First-principles data

B2 Ge1 Mn1 O6 (space group R-3, #148), spins antiparallel between neighbouring (10-10) planes | DFT (PBEsol) | max. atomic spin moment ms: 4.355 μB | energy difference ΔE with respect to the ferromagnetically initialised state: -5.75 meV per Mn atom
Ba1 Cr1 O6 Se1 (space group C2, #5) | r2SCAN meta-GGA | max. atomic spin moment ms: 2.000 μB
perovskite KNiF3, (001) in-plane biaxial strain of +1.5%, no out-of-plane cell relaxation | WC | max. atomic spin moment ms: 1.560 μB [expt.: unstrained KNiF3 (perovskite, Pm-3m): ordered moment 2.2 μB (for Ni)]
C2 Cu1 K2 O6 (space group Fdd2, #43), under 3 GPa | r2SCAN meta-GGA | max. atomic spin moment ms: 0.667 μB
Ba2 Cu2 Mn1 O2 Se2 (space group I4/mmm, #139) | HSE06 hybrid DFT | max. atomic spin moment ms: 4.320 μB
F6 In1 V1 Zn1 (space group P312, #149), ferromagnetic configuration | r2SCAN meta-GGA | max. atomic spin moment ms: 1.909 μB
Rb2LiCrI6 (space group P-3m1), -1.5% biaxial strain in the (0001) plane | r2SCAN meta-GGA | max. atomic spin moment ms: 2.910 μB
LiVPO5 (space group C2/m) | revTPSS | max. atomic spin moment ms: 1.003 μB
KFe2IO6 (space group R3) | vdW-DF2 | max. atomic spin moment ms: 3.651 μB
Ag1 Cr1 Te2 (space group Cm, #8) | HSE06 hybrid DFT (remark: not the ground state) | max. atomic spin moment ms: 3.300 μB
Li1 O3 U1 (space group R-3c, #167) | HSE06 hybrid DFT | max. atomic spin moment ms: 1.076 μB
VO2 (space group C2/m) | HISS | max. atomic spin moment ms: 0.883 μB
Cs1 F5 K1 Mo1 O1 (space group Imm2, #44), (010)-plane biaxial strain: -1% | HSE06 hybrid DFT | max. atomic spin moment ms: 0.909 μB | elastic strain energy: 0.518 meV/atom | average in-plane normal stress (+ tensile, − compressive): -0.154 GPa
Fe5 O8 (space group C2/m, #12), (110)-oriented surface, 14.3 Å thick film | HISS (remark: doubtful: the run may have ended in a false, metastable or unconverged electronic or spin state) | max. atomic spin moment ms: 4.220 μB
Ni1 O4 W1 (space group P2/c, #13), (010)-plane biaxial strain: -2% | LAK | max. atomic spin moment ms: 1.685 μB [expt.: unstrained Ni1 O4 W1 (P2/c): ordered moment 2.25 μB (single crystal, for Ni, single-crystal neutron diffraction)]
Ba2 O4 V1 (space group I4/mmm, #139), (100)-plane biaxial strain: +3% | optB86b-vdW+U | max. atomic spin moment ms: 0.987 μB
α-BiFeO3, (0001)-plane biaxial strain: -1% | r2SCAN meta-GGA | max. atomic spin moment ms: 3.872 μB | elastic strain energy: 2.498 meV/atom | average in-plane normal stress (+ tensile, − compressive): -3.267 GPa [expt.: unstrained BiFeO3 (R3c): ordered moment 3.75 μB (for Fe)]
Ca2FeBiO6 (space group C2/m) | LAK (remark: not the ground state) | max. atomic spin moment ms: 4.127 μB
Ba1 Mn1 O6 W1 (space group P312, #149), [11-20] axis strained uniaxially by -2% | PBEsol+U | max. atomic spin moment ms: 3.088 μB
Ba2IrO4 (space group I4/mmm), Fe substituting for Ir, 1 in 5 | r2SCAN meta-GGA | max. atomic spin moment ms: 3.913 μB